Crystal, Space group, Case, measured, Theory, Remark, Result
monoclinic CaGeHfO5, "C2/c, monoclinic", -, -, r²SCAN, has imaginary modes; without LO-TO splitting, highest zone-center phonon 870 cm⁻¹
MgIn2Te2Se2, C2, -, -, r²SCAN+rVV10, -, bulk modulus 30 GPa
Cs2AtBr7, I4/mmm, -, -, r²SCAN shifted to the HSE06 gap + spin-orbit coupling, -, refractive index at long wavelengths 2.38; electronic permittivity 5.67; refractive index at 589 nm 3.57; birefringence at long wavelengths 0.233; birefringence at 589 nm 0.594; onset of direct absorption at 1 per μm 2.06 eV
orthorhombic intermetallic Ti3Ir2Cu2Al, "Pmm2, orthorhombic", -, -, r²SCAN, -, density of states within about 0.2 eV of the Fermi level 0.661 states/eV per atom
Tl2PtBrCl3, Amm2, -, -, r²SCAN+rVV10 shifted to the HSE06 gap, -, theoretical onset above band gap 2.20 eV; onset of direct absorption at 10 per μm 5.05 eV; direct absorption at 589 nm 0.00 per μm; efficiency of an ideal solar cell 0.5 μm thick by direct absorption 0.5 %
corundum-type In2O3, "R-3c, rhombohedral", +4.5% shear strain between [1-100] and [11-20], -, r²SCAN, doubtful, hole mass (harmonic mean over directions) 1.490 m_e
trigonal intermetallic MgAg3Ga7, "P3m1, trigonal", -, -, r²SCAN, elastically unstable, elastic constant (C11) 70.3 GPa; elastic constant (C12) 73.9 GPa; elastic constant (C13) 55.9 GPa; elastic constant (C33) 112 GPa; elastic constant (C44) 15.2 GPa; elastic constant (C14) -2.4 GPa
orthorhombic intermetallic MnCu4Ga, "Cmmm, orthorhombic", -, -, r²SCAN, -, "electrons per atom (filled shells, Mn 3d) 5.6; band centre from the Fermi level (filled shells, Mn 3d) -3.03 eV; electrons per atom (filled shells, Cu 3d) 9.7; band centre from the Fermi level (filled shells, Cu 3d) -3.32 eV; electrons per atom (filled shells, Ga 4s) 1.4; band centre from the Fermi level (filled shells, Ga 4s) -7.25 eV"
La2Au3Al5, Ibam, -, -, r²SCAN, -, states at Fermi level with spin-orbit coupling 0.42 per eV per atom
tetragonal PdPt7Bi2Sb2 (palladium platinum bismuth antimonide), "I4/mmm, tetragonal", -, -, r²SCAN, -, field gradient Vzz (Pd) -5.42 ×10²¹ V/m²; field gradient's asymmetry (Pd) 0.00; quadrupole coupling size (Pd) 86.4 MHz; highest NQR line (Pd) 25.9 MHz; field gradient Vzz (Bi) -13.3 ×10²¹ V/m²; field gradient's asymmetry (Bi) 0.00
trigonal LaAlWO6 (lanthanum aluminum tungsten oxide), "P312, trigonal", -, -, r²SCAN, signs depend on the cell's orientation, Pockels coefficient (r22) 6.08 pm/V; Pockels coefficient (r41) -0.22 pm/V
orthorhombic Cu2GeHgS2Se2, "Fmm2, orthorhombic", -, -, optPBE-vdW, -, theoretical gap between filled and empty levels 0.096 eV
cubic ordered Hg0.25Cd0.75, "Pm-3m, cubic", -, "Cd3Hg (phase not stated): formation enthalpy -6.52 kJ/mol, or -0.0169 eV/atom", r²SCAN, -, formation energy 0.02 eV per atom
TiAl, P21/m, -, -, r²SCAN+rVV10+SOC, -, volume 15.9 Å³ per atom
orthorhombic B2CaO4, "Cccm, orthorhombic", -, B2CaO4 (Pccn): volume 10.35 Å³/atom (diffraction), MS-PBEl, -, volume 10.0 Å³ per atom
ordered Hf0.5Zr0.5O2, "Pc, monoclinic", "pair made of a La-for-Hf substitution and a Ta-for-Hf substitution, an ordered alloy", -, HSE, some electrons of La_Hf–Ta_Hf(-5) may be the host's own; La_Hf–Ta_Hf(-5) may not be converged; some electrons of Ta_Hf(-4) may be the host's own, binding energy (positive if they attract) (Fermi level at the conduction band's bottom) -0.05 eV